Simulation summary

Rb<sub>2</sub>PuF<sub>7</sub> (C2/c); r2SCAN+U; volume: 16 Å³ per atom
ScTi<sub>4</sub>Cu (P4/mmm); GGA-PBEsol; volume: 17 Å³ per atom
NaAgCdPbO<sub>4</sub> (I-4); r²SCAN; volume: 17 Å³ per atom
Pr<sub>3</sub>Si<sub>2</sub>S<sub>8</sub>Cl (C2/c); r²SCAN; volume: 24 Å³ per atom [measured: volume 23.02 Å³/atom (diffraction)]
In<sub>6</sub>GaN<sub>2</sub>As<sub>5</sub> (R3m); r²SCAN; volume: 24 Å³ per atom
Ba2Au3Zn6 (P-62m); r²SCAN; volume: 22 Å³ per atom
ordered Mg<sub>1.5</sub>Zn<sub>0.5</sub>SiO<sub>4</sub> (Cm), under uniaxial strain of +1% in the [001] direction; rigid-ion Morse (force field); volume: 9 Å³ per atom
NiRuCuGe (F-43m); r²SCAN; volume: 12 Å³ per atom
Sr<sub>2</sub>Sc<sub>2</sub>O<sub>5</sub> (C2/m); r²SCAN; volume: 15 Å³ per atom
LiSeAsS (Cm); PET-OMat-S (machine-learned potential); volume: 21 Å³ per atom
CsMnIn<sub>2</sub>Br<sub>5</sub> (I4/mcm); r2SCAN+U+rVV10; volume: 33 Å³ per atom
PbHfCl6 (P-31c); r2SCAN+rVV10; volume: 30 Å³ per atom